First-principles data

[r2SCAN] Cd₆SeTe₅ (No. 1), point defect v_Te× (site 4 of 5), calculated in a cell of 24 atoms: theoretical largest spacing between adjacent energy levels near the Fermi level = 1.252 eV, theoretical E_gap (HOMO-LUMO) = 1.252 eV
[r2SCANh] KLaGeS₄ (No. 4), point defect Ge_S× (site 4 of 4), calculated in a cell of 28 atoms (remark: doubtful): theoretical largest spacing between adjacent energy levels near the Fermi level = 1.232 eV [measured: undoped KLaGeS4 (P21): band gap 3.34 eV]
[AM05] Sr₄IrO₆ (No. 167), point defect Cl_O, dopant: Cl, 8.33%: theoretical largest spacing between adjacent energy levels near the Fermi level = 1.699 eV, theoretical E_gap (HOMO-LUMO) = 0.000 eV
[HSE06] AgSbS₂ (silver antimony sulfide) (No. 62): theoretical largest spacing between adjacent energy levels near the Fermi level = 1.955 eV, theoretical E_gap (HOMO-LUMO) = 1.955 eV [measured: AgSbS2 (phase not stated): band gap 1.72 eV]
[PBE0] C54 RuAl₂, point defect Tl_Al, dopant: Tl, 25%: theoretical largest spacing between adjacent energy levels near the Fermi level = 1.032 eV, theoretical E_gap (HOMO-LUMO) = 1.032 eV [measured: undoped RuAl2 (Fddd): band gap 0.3 eV (polycrystal, 95% dense, Arrhenius fit of resistivity above 500 K)]
[HSE06] Ga₂SSe₂ (No. 109), point defect v_Se×, calculated in a cell of 30 atoms: theoretical largest spacing between adjacent energy levels near the Fermi level = 2.106 eV, theoretical E_gap (HOMO-LUMO) = 2.106 eV
[HSE06] CsBiSe₂ (No. 166): theoretical largest spacing between adjacent energy levels near the Fermi level = 1.577 eV, theoretical E_gap (HOMO-LUMO) = 1.577 eV
[HSE06] CaLaAgSe3 (P21/m), neutral Ca vacancy, 24-atom cell: theoretical largest spacing between adjacent energy levels near the Fermi level = 1.426 eV, theoretical E_gap (HOMO-LUMO) = 0.000 eV
[HSE06] KMnCl₃ (potassium manganese chloride) (No. 140), point defect O_Cl (2-fold site), 1 in every 24 substituted: theoretical largest spacing between adjacent energy levels near the Fermi level = 2.561 eV, theoretical E_gap (HOMO-LUMO) = 2.561 eV, net magnetic moment of the simulation cell (spin only) = 1 μ_B, maximum spin magnetic moment on a single atom = 4.589 μ_B
[r2SCAN+D4] Cd₂OS (No. 62), point defect Hg_Cd (4-fold site), 1 in every 16 substituted: theoretical largest spacing between adjacent energy levels near the Fermi level = 0.652 eV, theoretical E_gap (HOMO-LUMO) = 0.652 eV
[PBEsol+D3(BJ)] BaBPO₅ (barium borophosphate) (No. 152), point defect S_O (next to 1 B and 1 P), 1 in every 15 substituted: theoretical largest spacing between adjacent energy levels near the Fermi level = 5.344 eV, theoretical E_gap (HOMO-LUMO) = 5.344 eV
[HSE06] Si₆CGe₅ (No. 21): theoretical largest spacing between adjacent energy levels near the Fermi level = 0.633 eV, theoretical E_gap (HOMO-LUMO) = 0.633 eV
[HISS] zinc-blende HgSe (F-43m), Co substituting for Hg, 6.25% Co: theoretical largest spacing between adjacent energy levels near the Fermi level = 0.309 eV, theoretical E_gap (HOMO-LUMO) = 0.309 eV, net magnetic moment of the simulation cell (spin only) = 3 μ_B, maximum spin magnetic moment on a single atom = 2.666 μ_B [measured: undoped HgSe (F-43m): band gap 0.0 eV (zero-gap material)]
[WC] SrBi₂O₆ (No. 162), point defect Mg_Bi, 1 in every 6 substituted: theoretical largest spacing between adjacent energy levels near the Fermi level = 0.764 eV, theoretical E_gap (HOMO-LUMO) = 0.764 eV [measured: undoped SrBi2O6 (P-31m): optical gap 2.0 eV (diffuse reflectance)]
[CAM-B3LYP] TlCuHfS₃ (No. 63), point defect Zr_Hf, 1 in every 6 substituted: theoretical largest spacing between adjacent energy levels near the Fermi level = 4.313 eV, theoretical E_gap (HOMO-LUMO) = 4.313 eV
[mTASK] MgHfN₂ (No. 141), point defect Ca_Mg, dopant: Ca, 10%: theoretical largest spacing between adjacent energy levels near the Fermi level = 1.666 eV, theoretical E_gap (HOMO-LUMO) = 1.666 eV
[DD-r2SCANH] gamma-magnesium orthogermanate, point defect C_O, 1 in every 32 substituted: theoretical largest spacing between adjacent energy levels near the Fermi level = 5.848 eV, theoretical E_gap (HOMO-LUMO) = 5.848 eV, net magnetic moment of the simulation cell (spin only) = 2 μ_B, maximum spin magnetic moment on a single atom = 0.880 μ_B [measured: Mg2GeO4 (spinel, Fd-3m): optical gap 5.1 eV (film, spectroscopic ellipsometry)]
[revTPSS] As₂Te₃ (arsenic(III) telluride), point defect As_Te× (6-fold site) in a sheet, calculated in a cell of 35 atoms: theoretical largest spacing between adjacent energy levels near the Fermi level = 0.720 eV, theoretical E_gap (HOMO-LUMO) = 0.000 eV
[AM05] Cd₃Hg₃SeTe₅ (No. 156), point defect Hgᵢ×, calculated in a cell of 36 atoms: theoretical largest spacing between adjacent energy levels near the Fermi level = 0.205 eV, theoretical E_gap (HOMO-LUMO) = 0.205 eV
[DD-RSH-CAM] Be₂H₄BNO₃F₂ (No. 146): theoretical largest spacing between adjacent energy levels near the Fermi level = 11.43 eV, theoretical E_gap (HOMO-LUMO) = 11.43 eV [measured: Be2H4BNO3F2 (R32): optical gap 8.12 eV (UV absorption edge)]
[MVS] Be₂Cl₃I (No. 8): theoretical largest spacing between adjacent energy levels near the Fermi level = 6.612 eV, theoretical E_gap (HOMO-LUMO) = 6.612 eV
[B3LYP] kesterite Cu₂ZnGeTe₄ (remark: doubtful): theoretical largest spacing between adjacent energy levels near the Fermi level = 0.892 eV
[DD-r2SCANH] K₃Ag₃Sb₂ (No. 166): theoretical largest spacing between adjacent energy levels near the Fermi level = 2.016 eV, theoretical E_gap (HOMO-LUMO) = 2.016 eV
[PBEsol0] B20 iron monosilicide, point defect Os_Fe, 1 in every 16 substituted: theoretical largest spacing between adjacent energy levels near the Fermi level = 2.058 eV, theoretical E_gap (HOMO-LUMO) = 2.058 eV [measured: undoped FeSi (cubic B20, P213): band gap 0.07 eV (single crystal, 10 K, infrared reflectivity with Kramers-Kronig analysis)]
[HSE06] K₂BaThS₄ (No. 10), point defect Krᵢ×, calculated in a cell of 32 atoms: theoretical largest spacing between adjacent energy levels near the Fermi level = 3.247 eV, theoretical E_gap (HOMO-LUMO) = 3.247 eV
[HSE06] Bi3InSe6 (Cmc21), Ga substituting for In, 1 in 4: theoretical largest spacing between adjacent energy levels near the Fermi level = 1.468 eV, theoretical E_gap (HOMO-LUMO) = 1.468 eV [measured: Bi1.5In0.5Se3 (alloy, R-3m): band gap 0.6 eV (film, optical)]
[HSE06] Sc₂Zn₂O₅ (No. 160), point defect v_O× (site 1 of 5), calculated in a cell of 36 atoms: theoretical largest spacing between adjacent energy levels near the Fermi level = 1.754 eV, theoretical E_gap (HOMO-LUMO) = 1.648 eV
[HSE06] InAlB₂N₄ (No. 6), point defect v_B× (site 1 of 2), calculated in a cell of 32 atoms: theoretical largest spacing between adjacent energy levels near the Fermi level = 1.903 eV, theoretical E_gap (HOMO-LUMO) = 0.486 eV, net magnetic moment of the simulation cell (spin only) = 3 μ_B, maximum spin magnetic moment on a single atom = 0.543 μ_B
[PBEsol+U] Ruddlesden–Popper Sr₃Ti₂O₇ (No. 139), point defect P_Ti, 1 in every 8 substituted (remark: doubtful: the moment doesn't fit the electron count, so bands are partly filled on this k-mesh): theoretical largest spacing between adjacent energy levels near the Fermi level = 2.047 eV, theoretical E_gap (HOMO-LUMO) = 0.000 eV [measured: undoped Sr3Ti2O7 (I4/mmm): band gap 3.14 eV (powder, UV-visible diffuse reflectance)]
[DD-RSH-CAM] Sc₂C₃N₆ (No. 167): theoretical largest spacing between adjacent energy levels near the Fermi level = 5.989 eV, theoretical E_gap (HOMO-LUMO) = 5.989 eV
[HSE06] BaAgBiSe₃ (No. 11), point defect Sb_Bi, 1 in every 4 substituted: theoretical largest spacing between adjacent energy levels near the Fermi level = 1.476 eV, theoretical E_gap (HOMO-LUMO) = 1.476 eV
[HSE06] RbMgAuTe2 (C2/m): theoretical largest spacing between adjacent energy levels near the Fermi level = 2.836 eV, theoretical E_gap (HOMO-LUMO) = 2.836 eV